Computed values

With DFT-r2SCAN, we obtain for the (001) facet of LaSbO4 [#88] (11.6 Å slab) a calculated energy band gap of 3.39 eV.

With DFT-r2SCAN, we obtain for LiNb3O8 [#14] a calculated energy band gap of 3.60 eV. Experiment gives LiNb3O8 (P21/c) a band gap of 3.76 eV (powder, diffuse reflectance).

With GW (G0W0@HSE06), we obtain for inverse perovskite Sr3SnO a calculated energy band gap of 0.38 eV.

Calculations on AgCuS4 [P2/c] with DFT-HSE06 yield a calculated energy band gap of 0.31 eV.

With r²SCAN+U, we obtain for NiGe(BO3)2 [#148] a calculated energy band gap of 4.42 eV.

With r²SCAN+rVV10, we obtain for C17H13NO3 [#2] a calculated energy band gap of 2.59 eV.

With r²SCAN+rVV10, we obtain for Sr6SeS5 [C2/m] a calculated energy band gap of 2.78 eV.

Calculations on NpNF [#59] with DFT-HSE06 yield a calculated energy band gap of 1.79 eV.

With DFT (LDA), we obtain for Be4IrIn [#216] (lattice parameters set to Be4IrAl values) a calculated energy band gap of 0.24 eV.

Calculations on FeAlIrO6 [#163] with DFT-HSE06 yield a calculated energy band gap of 1.04 eV.

With DFT-HSE06, we obtain for NaOs(PO4)2 [#12] a calculated energy band gap of 2.34 eV.

Calculations on BaNd2PdO5 [P4/mbm] with DFT-r2SCAN (remark: 4f levels left out) yield a calculated energy band gap of 2.70 eV.